DFT results

At the DFT (r2SCAN) level, Ti2Cr4Ge3C3 [C2/c, #15] shows a states at the Fermi level per eV per atom of its element (Ti 3d) of 0.76, a states at the Fermi level per eV per atom of its element (Cr 3d) of 1.06, a states at the Fermi level per eV per atom of its element (Ge 4s) of 0.018, a states at the Fermi level per eV per atom of its element (Ge 4p) of 0.24 and a states at the Fermi level per eV per atom of its element (C 2p) of 0.072.
According to mBEEF, Sc2HfB6 [P6/mmm, #191] (remark: doubtful: it includes the strain energy of another functional's geometry) has an energy of formation of -0.91 eV/atom.
At the r2SCAN+rVV10 level, KZnPuSe3 [Cmcm] shows an other spins edge below the valence band top of 1.26 eV and an other spins edge above the conduction band bottom of 1.00 eV.
According to DFT (r2SCAN), CaMnSe2 [R-3m, #166] (at 600 K) has a lattice thermal conductivity (a) of 1.2 W/(m K), a lattice thermal conductivity (b) of 1.2 W/(m K) and a lattice thermal conductivity (c) of 1.5 W/(m K).
At the DFT (r2SCAN) level, CaCoGa2 [Cmcm, #63] shows a quadrupole coupling size (Co) of 22.7 MHz, a highest NQR line (Co) of 4.62 MHz, a field gradient Vzz (Ga) of 8.40 ×10²¹ V/m², a field gradient's asymmetry (Ga) of 0.03, a quadrupole coupling size (Ga) of 34.7 MHz and a highest NQR line (Ga) of 17.4 MHz.
At the DFT-LDA level, c-BN (+2% uniaxial strain along [001]) shows a volume of 5.8 Å³/atom. In the lab, unstrained BN (F-43m) shows a volume of 5.91 Å³/atom (diffraction).
At the DFT-LDA level, Ti2Ir2BiSb [P-4m2, #115] shows a lowest optical phonon at the zone centre (negative if imaginary) of 76.22 cm⁻¹.
According to DFT (r2SCAN), NbVSi4 [P2, #3] has a calculated band gap of 0.00 eV.
According to DFT (r2SCAN), Nd2MgRuO6 [P21/c, #14] has an isochoric specific heat at 298 K of 0.387 J/(g K).
According to DFT (r2SCAN), CaY3Ir8 [R3m, #160] has a plasma frequency of 2.99 eV, a rms Fermi velocity of 2.93 ×10⁵ m/s, a resistivity times mean free path of 17.2 ×10⁻¹⁶ Ω m², a lowest plasma frequency of 2.92 eV, a highest plasma frequency of 3.03 eV and a resistivity times mean free path along best axis of 16.7 ×10⁻¹⁶ Ω m².
According to DFT (r2SCAN), Nb2V3B6 [Cmmm] has a colour CIELAB (L*) of 77, a colour CIELAB (a*) of 1, a colour CIELAB (b*) of 3 and a colour CIELAB (C*) of 3.
According to optB88-vdW, MgSiP2 [Cm] (remark: doubtful: it includes the strain energy of another functional's geometry) has an energy of formation of -0.43 eV/atom.
According to DFT (r2SCAN), CsThS2F [P21/m, #11] has a r2SCAN gap without the coupling of 3.39 eV.
At the r2SCAN+rVV10 level, BaAg5S4 [P-1] shows an energy of formation of -0.48 eV/atom.
According to DFT (r2SCAN), Sc4InAlN2 [P-6m2] has an absorption of a small sphere in water (400 to 700 nm) of 22 μm²/μm³ and an absorption of a small sphere in water (700 to 1350 nm) of 6.9 μm²/μm³.
At the DFT (r2SCAN) level, CaCo3Si7 [R-3c] shows an energy of formation of -0.34 eV/atom.
At the DFT (r2SCAN) level, Y3Ag4MnS8 [C2/m, #12] shows an effective density of valence states at 300 K of 1.5e+19 per cm³, a distance to the next valence band of its spin of 0.01 eV and a distance to the valence top of the other spin of 0.07 eV.
At the DFT (r2SCAN) level, La6RuRh2Pt [R3] shows a colour CIELAB (L*) of 76, a colour CIELAB (a*) of 0.00, a colour CIELAB (b*) of 0.00 and a colour CIELAB (C*) of 0.00.
According to DFT (r2SCAN), KLiPu2O4 [Cmcm] has an electron density of states mass of 2.1 m_e, an effective density of conduction states at 300 K of 7.7e+19 per cm³, a distance to the next conduction band of its spin of 0.05 eV, a hole mass of 16 m_e, a hole density of states mass of 21 m_e and an effective density of valence states at 300 K of 2.4e+21 per cm³.
According to DFT (r2SCAN), a (100) slab of NaCl-type InAs (terminated by InAs over InAs) has an outer atoms move out from slab middle (As) of 0.05 Å and an outer atoms move out from slab middle (In) of -0.13 Å.
According to DFT (r2SCAN), Ta3Nb3Rh2 [Pmm2, #25] has a unscreened plasma energy of free electrons of 3.78 eV, a lowest plasmon of 22.63 eV, a plasmonic quality −ε1/ε2 at 633 nm of 0.11, a sunlight absorbed by an opaque piece of 34 %, a daylight through a 10 nm film of 10 % and a width of hyperbolic range of 0.00 eV.
According to DFT (r2SCAN), Mn3FeIr4 [Pmmm, #47] has an absorption of a small sphere in water (400 to 700 nm) of 6.8 μm²/μm³ and an absorption of a small sphere in water (700 to 1350 nm) of 2.9 μm²/μm³.
According to DFT (r2SCAN), V3CrFe2 [Cmmm, #65] has an energy of formation of -0.07 eV/atom.
According to DFT (r2SCAN), Na2Sr2Tl [I4/mmm, #139] has a volume of 39.5 Å³/atom.